DFT results

Crystal, Symmetry, Method, Remark, Result, measured
Ni3Pt8Be, P-3m1, r2SCAN meta-GGA, -, largest atomic magnetic moment 1.13 μB; μ_0M_s 0.00 T; magnitude of the spin polarization at the Fermi level 0.00 %; energy gain of the FM state over the most stable alternative spin configuration -34 meV per magnetic atom, -
NaDyCu6O8, Pm-3, r2SCAN+U, 4f moments left out, largest atomic magnetic moment 0.59 μB; μ_0M_s 0.00 T; energy gain of the FM state over the most stable alternative spin configuration -71 meV per magnetic atom, -
Cr5C2Se, P21, r2SCAN meta-GGA, the magnetic order is undecided, largest atomic magnetic moment 3.09 μB; μ_0M_s 0.01 T; magnitude of the spin polarization at the Fermi level 1 %, -
Zr3Cu5, C2/c, r2SCAN meta-GGA, the magnetic order is undecided, largest atomic magnetic moment 0.20 μB; μ_0M_s 0.00 T; magnitude of the spin polarization at the Fermi level 0.00 %; energy gain of the FM state over the most stable alternative spin configuration -2 meV per magnetic atom, -
Li3MnO3, P42/mnm, r2SCAN meta-GGA, -, largest atomic magnetic moment 3.02 μB; μ_0M_s 0.00 T; energy gain of the FM state over the most stable alternative spin configuration -96 meV per magnetic atom, -
AlNb2O6, P42/mnm, r2SCAN meta-GGA, -, largest atomic magnetic moment 0.22 μB; μ_0M_s 0.00 T; energy gain of the FM state over the most stable alternative spin configuration -5 meV per magnetic atom, -
HfFe4Ge2, P42/mnm, r2SCAN meta-GGA, -, largest atomic magnetic moment 2.58 μB; magnitude of the spin polarization at the Fermi level 20 %; energy gain of the FM state over the most stable alternative spin configuration 5 meV per magnetic atom, -
FeScGaAlN4, P3m1, r2SCAN meta-GGA, -, largest atomic magnetic moment 3.28 μB; energy gain of the FM state over the most stable alternative spin configuration -556 meV per magnetic atom, -
La3Ag3Al2, P-62m, r2SCAN meta-GGA, -, largest atomic magnetic moment 0.14 μB; μ_0M_s 0.08 T; magnitude of the spin polarization at the Fermi level 15 %; energy gain of the FM state over the most stable alternative spin configuration 7 meV per magnetic atom, -
Co7Al, Im-3m, r2SCAN meta-GGA, -, largest atomic magnetic moment 2.11 μB; μ_0M_s 1.68 T; magnitude of the spin polarization at the Fermi level 64 %; energy gain of the FM state over the most stable alternative spin configuration 145 meV per magnetic atom, -
GdTiSiO5, Pbam, r2SCAN+U, the magnetic order is undecided, largest atomic magnetic moment 6.86 μB; μ_0M_s 0.79 T; energy gain of the FM state over the most stable alternative spin configuration -8 meV per magnetic atom, -
IrTaO5, P2/m, r2SCAN+rVV10, the magnetic order is undecided, largest atomic magnetic moment 0.23 μB; μ_0M_s 0.05 T; energy gain of the FM state over the most stable alternative spin configuration -0.3 meV per magnetic atom, -
MnSb2Se5, P21/m, HSE06+D3, the magnetic order is undecided, largest atomic magnetic moment 4.38 μB; μ_0M_s 0.00 T; energy gain of the FM state over the most stable alternative spin configuration -30 meV per magnetic atom, -
YCrB4, Pbam, GGA-PBEsol, -, largest atomic magnetic moment 0.73 μB; μ_0M_s 0.00 T; energy gain of the FM state over the most stable alternative spin configuration -20 meV per magnetic atom, -
CsMnAs, P4/nmm, r2SCAN+rVV10, -, largest atomic magnetic moment 4.09 μB; μ_0M_s 0.00 T; energy gain of the FM state over the most stable alternative spin configuration -340 meV per magnetic atom, "ordered moment 4.07 μB (powder, for Mn, 10 K, neutron diffraction)"